Computed values

r²SCAN+U run on Y3FeO6 (space group Cmc21, orthorhombic), calculated at 300 K finished: lattice thermal conductivity = 5.3 W/(m K), isotopically pure lattice thermal conductivity = 5.3 W/(m K), lattice thermal conductivity in 100 nm grains = 3.6 W/(m K), lattice thermal diffusivity = 2.2 mm²/s, isochoric heat capacity = 2.47 MJ/(m³ K), heat capacity weighted anharmonic linewidth percent of frequency = 1.9
r²SCAN+rVV10 run on C8H12N2O6 (space group P21, monoclinic) finished: mean Bader basin volume (C) = 7.6 Å³, mean Bader basin volume (H) = 4.4 Å³, mean Bader basin volume (O) = 16.5 Å³, mean Bader basin volume (N) = 12.5 Å³
r2SCAN meta-GGA run on YCo3Zn2 (space group P6/mmm, hexagonal) finished: mean Bader charge (Y) = 1.69 e, mean Bader charge (Co) = -0.38 e, mean Bader charge (Zn) = -0.28 e
r²SCAN+D3(BJ)-ATM run on Ruddlesden–Popper Sr3Ti2O7, -1.6% (001) biaxial strain (remark: without LO-TO splitting) finished: top optical phonon = 679 cm-1
r2SCAN meta-GGA run on LaCu (space group Pnma) finished: absorption of a small sphere in water (400 to 700 nm) = 23 μm²/μm³, absorption of a small sphere in water (700 to 1350 nm) = 4.0 μm²/μm³
r2SCAN meta-GGA run on Hf2Ti3Fe2 (space group C2/m, monoclinic) finished: calculated band gap with spin-orbit coupling = 0.00 eV
HSE06 hybrid DFT run on Cs2SnI4Br2 (space group C2/m, monoclinic) finished: calculated least direct gap = 1.02 eV, calculated band gap with spin-orbit coupling = 0.96 eV, calculated least direct gap with spin-orbit coupling = 0.96 eV; vs measured: Cs2SnI4Br2 (alloy, Fm-3m): optical gap 1.4 eV (film, UV-vis-NIR absorption edge)
anisotropic Eliashberg theory in r²SCAN run on ZrTi2Ni (space group Cmcm, orthorhombic) finished: superconducting temperature by anisotropic Eliashberg theory in r2SCAN, with any correction for spin-orbit coupling = 0.0 K